DFT results

With r2SCAN+rVV10, we obtain for Na1 O1 Rb1 (space group #129) a volume of 17 Å³/atom.
With r2SCAN, we obtain for Mo1 N1 Nb1 (space group #129) a volume of 12 Å³/atom.
With r2SCAN, we obtain for NaTl-type lithium aluminide (-1% equibiaxial strain in (001)) (remark: doubtful) a resistivity at 300 K of 36 μΩ cm. In experiments on unstrained LiAl (NaTl type, Fd-3m), the resistivity is 10 μΩ cm (approximate value).
Calculations on Cs2 O2 Pb1 (space group #14) with HSE06 yield a calculated least direct gap of 3.18 eV.
With GFN1-xTB (tight binding), we obtain for hcp ruthenium a lowest optical phonon at the zone centre (negative if imaginary) of 158.0 cm⁻¹.
With PBE, we obtain for Rb4Fe2S5 (space group P-1) a magnetic moment of 0.0 μB/atom.
Calculations on K2CeF6 (space group P-3m1) with r2SCAN yield a magnetic moment of 0.0 μB/atom.
With r2SCAN, we obtain for CsBeF3 (space group Pnma) a centre of the filled Cs p states of -4.15 eV and a height of the F p band's lower edge above the Cs p band's upper edge of -0.97 eV.
Calculations on Ce1 N2 Se1 Zr1 (space group #156) with r2SCAN yield a magnetic moment of 0.0 μB/atom.
Calculations on Br3 Rb1 Sr1 (space group #62) with r2SCAN+rVV10 yield a density of 3.66 g/cm³, an energy above competing phases of 27 meV/atom and a cohesive energy of 3.69 eV/atom.
With PBE, we obtain for rutile GeO2 (space group P42/mnm) a calculated smallest direct gap of 1.264 eV. In the lab, it shows a band gap of 4.68 eV (rutile, 10 K, optical absorption).
With PET-OMAD-S (machine-learned potential), we obtain for B2 potassium bromide a volume of 30 Å³/atom. In experiments on KBr (Fm-3m), the volume is 35.94 Å³/atom (diffraction).
Calculations on kesterite-type CZTS with r2SCAN yield a volume of 20 Å³/atom. Measurements on it find a volume of 20.02 Å³/atom (293 K, diffraction).
With PBE, we obtain for Na2Nb3B10 (space group R-3m) a density of 4.59 g/cm³, an energy above competing phases of 91 meV/atom, a cohesive energy of 6.07 eV/atom and a states at Fermi level of 0.21 per eV per atom.
With PBEsol, we obtain for Mg2SiO4 (space group Fd-3m) (+2.4% uniaxial strain along [001]) a lowest optical phonon at the zone centre (negative if imaginary) of 188.5 cm⁻¹, a mean lattice thermal conductivity at 300 K of 26.34 W/(m K), a lattice thermal conductivity across the c axis at 300 K of 27.91 W/(m K), a lattice thermal conductivity along the c axis at 300 K of 23.20 W/(m K) and a mean lattice thermal conductivity at 300 K with a single isotope of each element of 27.04 W/(m K). As measured, unstrained Mg2SiO4 (forsterite, Pnma) has a thermal conductivity of 3.46 W/(m K) (ceramic), a thermal conductivity of 3.3 W/(m K) (ceramic) and a thermal conductivity of 3 W/(m K) (ceramic, approximate typical value).
Calculations on ZnGa2SiAs4 (space group I-42m) with HSE06+D3 yield a calculated band gap of 1.8 eV.